Simulation summary

formula; symmetry; system; lab value; method; remark; result
NaAs2F7; Pmmn; -; -; HSE06; -; computed Eg^dir 6.69 eV
O3 Se1 Sn2; #166; -; -; r²SCAN; -; average volume per atom 17.1 Å³/atom
LiGaH4; I41/amd; -; -; r2SCAN+rVV10; -; "density 2.20 g/cc; cohesive energy 2.47 eV/atom"
magnesium lead hydride (MgPb2H); #129; -; -; PBEsol with the coupling to phonons; -; linear specific heat coefficient 8.35 mJ/(mol K²)
iron; #139; -; Fe (γ, Fm-3m): ordered moment = 0.7 μB (for Fe, neutron diffraction); LDA; -; "N(E) within ~0.4 eV of EF 1.416 states/eV per atom; maximum local spin moment 1.309 μB"
lithium copper manganese sulfide (LiCuMnS2); #43; -; -; HSE06; -; "maximum local magnetic moment 4.25 μB; magnetisation μ0M 0.00 T; energy by which FM order is favored over the best competing order -73 meV per magnetic atom"
zinc blende boron nitride; -; -; -; PBE+D3; -; mh* (harmonic average over directions) 0.522 m_e
rock-salt MnTe; Fm-3m; -; MnTe (NiAs type, P63/mmc): smallest direct gap = 1.3 eV (approximate); HSE06; -; computed Eg^dir 1.86 eV
Ge1 H1 K1 Si1; #164; -; -; r²SCAN; -; "density 2.85 g/cc; energy above the lowest-energy combination of other phases 0 meV/atom; cohesive energy 3.12 eV/atom"
BeTe; F-43m; -; hole mobility = 20 cm²/(V s) (zincblende, 298 K); PBEsol on HSE06 bands + spin-orbit coupling; -; "direction-averaged μe at room temperature 458.7 cm2/V·s; μh (300 K, directional average) 623.1 cm2/V·s"
lithium barium neodymium telluride (LiBaNdTe3); #63; -; -; PBE; -; "density 5.44 g/cc; energy above the lowest-energy combination of other phases -18 meV/atom"
zirconium monosulfide; #129; +2.25% [100]/[001] shear strain; -; AM05; doubtful; average Fermi velocity 4.969 10⁵ m/s
rock-salt CaS; Fm-3m; -; highest zone-centre phonon = 229 cm⁻¹ (single crystal, infrared reflection); PBEsol; without LO-TO splitting; top zone-centre optical mode 231 cm⁻¹
Hg4CdSe5; I-4m2; -; -; r2SCAN+rVV10; -; "quasi-static Q_LSPR (−ε1/ε2) at 633 nm 0.00; 633 nm reflectivity 29 %"
tetragonal yttrium lithium fluoride; -; -; -; r²SCAN; -; optical permittivity ε_opt 2.25
silver barium gallium oxide (AgBa2GaO4); #123; -; -; HSE06; -; computed band gap 2.75 eV
delta-niobium nitride; -; -; NbN (phase not stated): formation enthalpy = -59 kcal/mol (298 K); r2SCAN+rVV10; -; E_form -1.19 eV/atom
Al1 B3 N4; #115; -2.25% biaxial strain parallel to (100), zero out-of-plane strain; -; MACE-MPA-0 (machine-learned potential); -; "strain energy 17.82 meV/atom; average in-plane normal stress (+ tensile, − compressive) -19.06 GPa"
NbSe2Cl2; C2/m; -; -; r²SCAN; -; E_form -1.13 eV/atom
bismuth selenoiodide; #62; -; -; derived from perturbation theory for the dielectric response (r2SCAN); -; "maximum principal refractive index n_max 3.41; average Bi BEC 5.12 e"
sodium lead fluoride (Na3PbF6); #146; -; -; rev-vdW-DF2; the magnetic order is undecided; "maximum local magnetic moment 0.14 μB; magnetisation μ0M 0.06 T; Fermi-level spin polarization magnitude 49 %; energy by which FM order is favored over the best competing order 2.9 meV per magnetic atom"
intermetallic ZrIr2Zn; #225; -; -; PET-OMAD-S (machine-learned potential); -; "longitudinal wave velocity of the polycrystalline aggregate 4.560 km s⁻¹; shear sound speed (polycrystalline) 2.173 km s⁻¹; Debye temperature derived from elastic moduli 292.8 K"
Sr–P in GaN; -; -; -; VASP (PBE+U); -; "Et − Ev 1.313 eV; emission energy 1.55 eV; rate coefficient for radiative electron capture 0.0777 10⁻¹³ cm³/s"
thallium tin fluoride (TlSnF7); #4; -; -; r2SCAN+rVV10; -; "STH binding energy 1.78 eV; ε_STH − ε_VBM 3.58 eV"